First-principles data

[r²SCAN+rVV10 with HSE06 band edges] Ima2 Sr2In2O5(100)/P-4m2 AlInP2(100) [zincblende (110)] interface: valence offset (film less substrate) = -1.50 eV, conduction offset (film less substrate) = -1.39 eV
[r2SCAN] Sc5N4 (space group R-3m): formation energy = -1.94 eV per atom
[r2SCAN] orthorhombic Pd5PtAl6 (space group Immm, #71): elastic constant (C11) = 277 GPa, elastic constant (C12) = 157 GPa, elastic constant (C13) = 94.8 GPa, elastic constant (C22) = 213 GPa, elastic constant (C23) = 157 GPa, elastic constant (C33) = 277 GPa
[r2SCAN] orthorhombic Ba3Zn2Ge3 (space group Cmcm, #63): plasma frequency = 0.74 eV, rms Fermi velocity = 4.97 ×10⁵ m/s, resistivity times mean free path = 512 ×10⁻¹⁶ Ω m², lowest plasma frequency = 0.39 eV, highest plasma frequency = 1.10 eV, resistivity times mean free path along best axis = 271 ×10⁻¹⁶ Ω m²
[r²SCAN+rVV10 with HSE06 band edges] rhombohedral BiSiTe3 (space group R-3, #148), missing Bi atom, in the growth that favours it most (remark: further charges may be stable; From another starting structure this defect rearranged the whole cell, so a lower form exists, its energies are upper limits, and its levels may be wrong): formation energy with Fermi level at valence band top (charge -2) = 2.08 eV, formation energy with Fermi level at valence band top (charge -3) = 2.23 eV
[r2SCAN] tetragonal La2CrNi3As4 (space group P-4m2, #115): site moments (La) = 0.06 μB, site moments (Cr) = 3.34 μB
[r²SCAN+U] MgNiVO(PO4)2 (space group Pnma): electron mass (along b) = 3.3 m_e
[r²SCAN+rVV10] rhombohedral Mg3Ga2Se6 (space group R3, #146), at 600 K: median free path (heat carriers) = 38 nm, median speed (heat carriers) = 1.8 km/s, median lifetime (heat carriers) = 19 ps
[r2SCAN] orthorhombic Ba4PtSi3 (space group Pmm2, #25): bulk modulus = 33 GPa
[r2SCAN] CsCl-type cadmium(II) oxide: formation energy = -0.83 eV per atom; vs lab value: CdO (monteponite, Fm-3m): formation enthalpy = -61.7 kcal/mol (298 K)
[r2SCAN] monoclinic Mg2Ag5 (space group C2/c, #15): absorption of a small sphere in water (400 to 700 nm) = 19 μm²/μm³, absorption of a small sphere in water (700 to 1350 nm) = 1.2 μm²/μm³
[r²SCAN+rVV10] triclinic C16H10F6N2O2Pd (space group P-1, #2): nearest neighbours (H–C) = 1.08 Å, nearest neighbours (C–O) = 1.29 Å, nearest neighbours (C–F) = 1.34 Å, nearest neighbours (N–C) = 1.35 Å, nearest neighbours (Pd–O) = 1.99 Å
[r²SCAN+rVV10] trigonal TlCrTe2(10-11) surface (space group P-3m1, #164), outermost layer a half-occupied layer of Tl, subsurface Te: work function = 4.47 eV
[r2SCAN] PdPtAgZn (space group P4mm): mean interband ε2 from 800 to 2500 nm = 13
[r2SCAN] rhombohedral BaZnAl2(11-20) surface (space group R-3m, #166), 8.6 Å film: surface energy = 0.65 J/m²
[r2SCAN] orthorhombic ordered Sn0.25Si0.75O2 (space group Immm, #71), -0.75% uniaxial strain along [100]: volume = 8.9 Å³ per atom
[HSE06] monoclinic MnMoSe4 (space group Cm, #8): calculated layer band gap = 0.25 eV
[r2SCAN] monoclinic Y2RuGe2 (space group C2/m, #12): resistivity times mean free path along worst axis = 49.0 ×10⁻¹⁶ Ω m², spin polarisation of current = 29 %
[r2SCAN] monoclinic Fr2K(CO3)2 (space group C2/m, #12): net spin moment (with spin-orbit coupling) = 1.00 μB per formula unit
[r2SCAN] La4SnSb (space group C2/c): electrons per atom (filled shells, La 5d) = 2.2, band centre from the Fermi level (filled shells, La 5d) = -1.41 eV, electrons per atom (filled shells, La 4f) = 0.1, band centre from the Fermi level (filled shells, La 4f) = -1.17 eV, electrons per atom (filled shells, Sn 5s) = 1.3, band centre from the Fermi level (filled shells, Sn 5s) = -7.26 eV
[r2SCAN] monoclinic Rh2RuIrSe8 (space group P2/m, #10): field gradient Vzz (Rh) = 4.89 ×10²¹ V/m², field gradient's asymmetry (Rh) = 0.57, field gradient Vzz (Ru) = -5.74 ×10²¹ V/m², field gradient's asymmetry (Ru) = 0.78, quadrupole coupling size (Ru) = 63.8 MHz, highest NQR line (Ru) = 17.5 MHz
[r²SCAN+rVV10] amorphous Ag7Ge26Te43Se24 (remark: a learned potential made the glass; its conductivities tend to be high): Cahill-Pohl minimum thermal conductivity at 300 K = 0.29 W/(m K), Cahill-Pohl minimum thermal conductivity at high temperature = 0.30 W/(m K), longitudinal speed of sound = 2.50 km/s, transverse speed of sound = 1.35 km/s
[HSE06] tetragonal AgAl2Se4 (space group I-4, #82): calculated gap of one spin = 3.49 eV
[r²SCAN+rVV10] P63/mmc PtSb(10-10) on P63/mmc PdTe(10-10): work of separation = 1.51 J/m², shortest distance across = 2.77 Å, contact potential = -0.261 eV
[PBEsol] tetragonal Ir2CdAl (space group P4/mmm, #123), on the lattice of Ir2ZnAl: lowest optical phonon at the zone centre (negative if imaginary) = 127.7 cm⁻¹
[r2SCAN] tetragonal ScNbRh2 (space group P4/mmm, #123): field gradient Vzz (Sc) = -1.22 ×10²¹ V/m², field gradient's asymmetry (Sc) = 0.00, quadrupole coupling size (Sc) = 6.50 MHz, highest NQR line (Sc) = 1.39 MHz, field gradient Vzz (Nb) = -1.05 ×10²¹ V/m², field gradient's asymmetry (Nb) = 0.00
[r2SCAN] NiCuGa (space group Cm): absorption of a small sphere in water (400 to 700 nm) = 22 μm²/μm³, absorption of a small sphere in water (700 to 1350 nm) = 6.2 μm²/μm³
[DD-RSH-CAM with spin-orbit coupling] triclinic ZnGe2(NH3)2(CH3)2SeS3 (space group P1, #1): calculated band gap = 5.71 eV
[r2SCAN] hexagonal TaVB4 (space group P6/mmm, #191): colour CIELAB (L*) = 83, colour CIELAB (a*) = 4, colour CIELAB (b*) = 13, colour CIELAB (C*) = 13
[r2SCAN] tetragonal Ti2Pd9Au (space group P4/mmm, #123): states at Fermi level with spin-orbit coupling = 0.47 per eV per atom
[HSE06] Pt2HfSn (space group Cmcm): calculated band gap = 0.00 eV
[HSE06@PBE] chalcopyrite MgSiN2 (space group I-42d): calculated smallest direct gap = 4.975 eV; vs lab value: MgSiN2 (Pna21): smallest direct gap = 6.35 eV (film, optical transmittance)